Calculated properties

Task: estimate the LDA result for Bi1 Co1 S1 (Pmn2$_{1}$).
Answer: lowest ω$_{opt}$(Γ) (< 0 if imaginary) 89.49 cm^-1

Q: What does PET-OMat-S (machine-learned potential) give for Hf3TaC4 (Pmmm)?
A: The lowest ω$_{opt}$(Γ) (< 0 if imaginary) is 106.2 cm^-1.

Task: estimate the r²SCAN+D4 result for Cu2 O2 Sr1 (I4$_{1}$/amd) (+2% strain along [001], no Poisson relaxation).
Answer: lowest ω$_{opt}$(Γ) (< 0 if imaginary) 57.99 cm^-1, mean high-frequency relative permittivity 5.501, n$_{∞}$ (orientational average) 2.345 and n$_{e}$ − n$_{o}$ -0.085

Task: estimate the PBEsol result for ordered Ta$_{0.5}$Nb$_{0.5}$ (P2$_{1}$/m).
Answer: lowest ω$_{opt}$(Γ) (< 0 if imaginary) 91.78 cm^-1, electron-phonon mass enhancement parameter λ 1.064 and electron mean free path (EMFP) at 300 K 2.911 nm
As measured, TaNb (alloy, Im-3m) has an electron–phonon coupling constant of 0.708 (by McMillan's formula).